First-principles data

* Nb3S4 (space group P63/m): r²SCAN mean linear thermal expansion at 300 K 8.2 ppm/K, mean linear thermal expansion from 300 to 1000 K 9.1 ppm/K, fully quasi harmonic thermal expansion at 300 K 8.5 ppm/K, electrons part of thermal expansion 0.2 ppm/K, mean Gruneisen parameter at 300 K 1.15, thermal pressure at 300 K 2.2 MPa/K
* MoSnO$_2$ (space group No. 13): r2SCAN+U+rVV10 mean linear thermal expansion at 300 K 6.0 ppm/K, mean linear thermal expansion from 300 to 1000 K 7.0 ppm/K, fully quasi harmonic thermal expansion at 300 K 6.1 ppm/K, mean Gruneisen parameter at 300 K 0.93, thermal pressure at 300 K 2.1 MPa/K, zero point swelling 0.53 % of volume
* WZn$_3$N$_4$ (space group No. 31): r²SCAN mean linear thermal expansion at 300 K 5.3 ppm/K, mean linear thermal expansion from 300 to 1000 K 6.7 ppm/K, fully quasi harmonic thermal expansion at 300 K 5.4 ppm/K, mean Gruneisen parameter at 300 K 0.99, thermal pressure at 300 K 2.5 MPa/K, zero point swelling 0.67 % of volume
* Zn3V2O8 (space group Cmce): r²SCAN mean linear thermal expansion at 300 K 10.0 ppm/K, fully quasi harmonic thermal expansion at 300 K 10.8 ppm/K, mean Gruneisen parameter at 300 K 1.35, thermal pressure at 300 K 3.8 MPa/K, zero point swelling 0.74 % of volume, volume at 300 K 11.22 Å³/atom [observed: linear thermal expansion coefficient = 18.1 10⁻⁶/K (298 to 873 K, mean coefficient)]